dolomite CaMgC₂O₆ (space group R-3), at 8 GPa by GGA-PBEsol → elastic stiffness c33 141.2 GPa, elastic stiffness c44 51.32 GPa, νH 0.328, aggregate compressional wave velocity VP 8.072 km/s, transverse wave speed cT in a polycrystalline solid 4.083 km/s, Debye temperature from elastic constants 635.4 K [observed: CaMgC2O6 (R-3) at ambient pressure: C44 = 39.8 GPa (ultrasonic), Debye temperature = 602.5 K (single crystal, 298 K, from elastic constants, Hill average from single-crystal elastic constants, ultrasonic pulse); CaMgC2O6 (dolomite, R-3) at ambient pressure: C33 = 113 GPa (298 K), Poisson's ratio = 0.295, longitudinal speed of sound = 7.11 km/s, transverse speed of sound = 3.96 km/s (isotropic polycrystalline average)]
CaBe₂Sb₂ (space group P-3m1) by r²SCAN → heat of formation -0.40 eV atom⁻¹
RbKCl2 (space group P4/mmm), (110) surface, 16.4 Å film by GGA-PBE → surface energy γ 0.10 J/m²
NaMg(CO₃)F (space group P-6) by r²SCAN → net magnetization 0.00 Bohr magnetons per atom